{"formula": "ZrKCs₂OH₅", "sg": "#107", "case": "uniaxial strain ε = -1% along [100]", "xc": "DFT (r2SCAN)", "average volume per atom [A^3/atom]": 21}
{"formula": "Ga₂Au₄Y₃", "sg": "#12", "xc": "DFT (r2SCAN)", "average volume per atom [A^3/atom]": 21}
{"formula": "Mg₃CaF₈", "sg": "#221", "xc": "hybrid DFT (HSE06)", "average volume per atom [A^3/atom]": 11}
{"formula": "SrHgO2", "sg": "R-3m", "experimental value": "SrHgO2 (P3221): volume = 20.14 Å³/atom (diffraction)", "xc": "DFT (r2SCAN)", "average volume per atom [A^3/atom]": 20}
{"formula": "MoV₈Nb₃", "sg": "#156", "xc": "DFT (r2SCAN)", "average volume per atom [A^3/atom]": 15}
{"formula": "ZnSe", "sg": "P3m1", "case": "+3% biaxial strain in the (0001) plane", "experimental value": "unstrained ZnSe (F-43m): volume = 22.76 Å³/atom (diffraction)", "xc": "Stillinger-Weber (force field)", "average volume per atom [A^3/atom]": 24}
{"formula": "Sr3PdCu", "sg": "P21/m", "xc": "DFT (r2SCAN)", "average volume per atom [A^3/atom]": 33}
{"formula": "Al₅Ca₂F₁₉", "sg": "#11", "xc": "DFT (r2SCAN)", "average volume per atom [A^3/atom]": 12}
{"formula": "wurtzite BeO", "sg": "P63mc", "case": "+3.6% uniaxial strain along [1-100]", "experimental value": "unstrained BeO (P63mc): volume = 6.90 Å³/atom (diffraction)", "xc": "SevenNet-0 (machine-learned potential)", "average volume per atom [A^3/atom]": 7}
{"formula": "SnMgN₂", "sg": "#122", "xc": "r2SCAN+rVV10", "average volume per atom [A^3/atom]": 14}
{"formula": "AgPdTeO6", "sg": "P-31c", "xc": "DFT (r2SCAN)", "average volume per atom [A^3/atom]": 12}
{"formula": "Zr₄HfC₄As", "sg": "#139", "xc": "DFT (PBEsol)", "average volume per atom [A^3/atom]": 14}
{"formula": "C₁₂H₁₀N₂Te₂", "sg": "#1", "xc": "r2SCAN+D3(BJ)-ATM+SOC", "remark": "doubtful: the cell isn't fully relaxed", "average volume per atom [A^3/atom]": 12}
{"formula": "VSnF₄", "sg": "#14", "xc": "r2SCAN+U+rVV10", "average volume per atom [A^3/atom]": 14}
{"formula": "UBr₃F", "sg": "#12", "xc": "r2SCAN+rVV10", "average volume per atom [A^3/atom]": 28}
{"formula": "NbCo₂Si₂", "sg": "#139", "case": "+0.8% (100) biaxial strain", "xc": "hybrid DFT (HSE06)", "average volume per atom [A^3/atom]": 13}
{"formula": "GaPt₂Ca₂", "sg": "#15", "xc": "DFT (r2SCAN)", "average volume per atom [A^3/atom]": 21}
{"formula": "SnMgBr₆", "sg": "#148", "case": "+3% (0001) biaxial strain", "xc": "DFT (r2SCAN)", "average volume per atom [A^3/atom]": 30}
{"formula": "Sr2BeAs2", "sg": "Cmc21", "xc": "HSE12s", "average volume per atom [A^3/atom]": 27}
{"formula": "ordered Mg₀.₂₅Cd₀.₇₅S₀.₅Te₀.₅", "sg": "#156", "xc": "DFT-LDA", "average volume per atom [A^3/atom]": 28}
{"formula": "MgZn2Te3", "sg": "Cmc21", "xc": "CAM-B3LYP", "average volume per atom [A^3/atom]": 31}
{"formula": "K2PdClBr3", "sg": "Amm2", "xc": "DFT (r2SCAN)", "average volume per atom [A^3/atom]": 33}
{"formula": "Fr2PCl5", "sg": "I4mm", "xc": "r2SCAN+rVV10", "average volume per atom [A^3/atom]": 34}
{"formula": "ScCaAs", "sg": "#139", "xc": "DFT (r2SCAN)", "average volume per atom [A^3/atom]": 24}